Compound & Symmetry & Case & observed & Method & Result \\
\hline
RbO₃Br & #160 & - & - & r²SCAN & computed bandgap energy 4.27 eV \\
SrEuOs4P4 & P4/mmm & - & - & r²SCAN & modulus of elasticity in shear 56 GPa; tensile modulus 142 GPa \\
ScMn₂Ga & #59 & - & - & r²SCAN & maximum local magnetic moment 3.58 μ_B; magnetization 0.00 T; abs(P(EF)) 0.0 %; energy by which FM order is favored over the best competing order -90 meV per magnetic atom \\
HfMnAs2 & P-3m1 & - & - & r²SCAN & computed bandgap energy 0.00 eV \\
zinc-blende GaSb & #216 & -1% (110) biaxial strain & unstrained GaSb (F-43m): shear modulus 34 GPa (polycrystal, 298 K), longitudinal speed of sound 4.26 km/s (298 K); unstrained GaSb (sphalerite, F-43m): Young's modulus 76 GPa; unstrained GaSb (zincblende, F-43m): Poisson's ratio 0.31 & GGA-PBEsol & G_VRH 31.15 GPa; aggregate Young's modulus Y (VRH) 78.69 GPa; total energy per atom referenced to zero strain 2.084 meV per atom; mean in-plane stress (negative in compression) -1.105 GPa; Poisson's ratio from the Hill-averaged bulk and shear moduli 0.263; aggregate compressional wave velocity VP 4.139 km/s \\
K₂Pd₄As₂F & #166 & - & - & r²SCAN & density 6.11 g/cm3; E_coh 3.68 eV atom⁻¹; N(EF) 0.398 per eV per atom \\
LiMgPdSn-type MnFeCoGe & - & - & saturation moment per atom 0.95 μB (quaternary Heusler, Y type, quoted from earlier experiment) & r²SCAN & total magnetic moment per atom 1.01 μB/atom \\
elpasolite Rb₂KLuF₆ & #225 & - & - & HSE & computed smallest direct gap 7.96 eV \\